When InPO4 (Pnma) is calculated with r2SCAN meta-GGA, the static εr is 8.9.
We ran r2SCAN meta-GGA on SrLaMnN4 (P21/m) and found that its static εr is 18.3.
When Mg2CdZnO4 (No. 121) (under biaxial strain of +0.8% in the (001) plane) is calculated with r2SCAN meta-GGA, the static εr is 7.4.
When AgMn(PO4)2 (C2/m) is calculated with r2SCAN+U and HSE06, the static εr is 10.0.
We ran r2SCAN+U and HSE06 on Tl3VF6 (R-3m) and found that its static εr is 17.8.
When ZnCdAt4 (No. 82) (1/1 superlattice) is calculated with r2SCAN meta-GGA, the static εr is 7.3.
We ran r2SCAN and r2SCAN+rVV10 on Sb2AsS2 (No. 12) and found that its static εr is 87.0.
When tantalum oxide trifluoride (TaOF3) (No. 63) is calculated with r2SCAN and r2SCAN+rVV10, the static εr is 21.2.
When eulytite (bismuth orthosilicate) is calculated with r2SCAN meta-GGA, the static εr is 15.6. Experimentally, it has a static permittivity of 13.7 (single crystal, dielectric measurement versus frequency).
We ran r2SCAN and PBEsol on GdPS (No. 62) and found that its static εr is 20.0.
We ran DFT (PBEsol) on MgCdZn2S4 (No. 160) (-2.4% uniaxial deformation along [11-20]) and found that its static εr is 8.7.
When AgC2O2 (P21/c) is calculated with r2SCAN and r2SCAN+rVV10, the static εr is 9.6.
We ran DFT (PBEsol) on Fr2K2OBrCl (No. 107) (remark: doubtful) and found that its static εr is 9.0.
When RbHf2Br9 (No. 13) is calculated with r2SCAN and r2SCAN+rVV10, the static εr is 7.0.
When lithium hypomanganate (Li3MnO4) (No. 31) is calculated with r2SCAN+U and HSE06, the static εr is 6.8.
We ran DFT-LDA on KBaAs (No. 216) (remark: doubtful) and found that its static εr is 10.2.
We ran r2SCANh on SrSn3S4 (No. 146) and found that its static εr is 16.0.
We ran r2SCAN+U and HSE06 on Zn2V3O8 (P1) and found that its static εr is 24.1.
When Rb2KYF6 (No. 14) is calculated with r2SCAN meta-GGA, the static εr is 7.6.
When BeZn2STe2 (Imm2) is calculated with r2SCAN meta-GGA, the static εr is 10.7.
When Cu3(SeO3)2Cl2 (No. 12) is calculated with r2SCAN+rVV10 and HSE06, the static εr is 13.4.
When V4O7F5 (P1) is calculated with r2SCAN+U and HSE06, the static εr is 17.8.
We ran r2SCAN meta-GGA on Ba3In(BO3)3 (No. 148) and found that its static εr is 10.5.
We ran r2SCAN meta-GGA on CaGa2S4 (Cccm) and found that its static εr is 10.6. Experimentally, CaGa2S4 (orthorhombic, Fddd) has a static permittivity of 15.